DFT results

At the r²SCAN level, Hf5Ru6In (Immm, no. 71) shows a Hf 5d projected DOS at the Fermi level (states/eV per Hf atom) of 0.15, a Ru 4d projected DOS at the Fermi level (states/eV per Ru atom) of 0.15, an In 5s projected DOS at the Fermi level (states/eV per In atom) of 0.035 and an In 5p projected DOS at the Fermi level (states/eV per In atom) of 0.22.
At the HISS level, Ru2SiGe (P21) shows a calculated min. direct gap of 1.035 eV. When RuSi0.5Ge0.5 (alloy, P213) is measured, the band gap is 0.2 eV (electrical transport).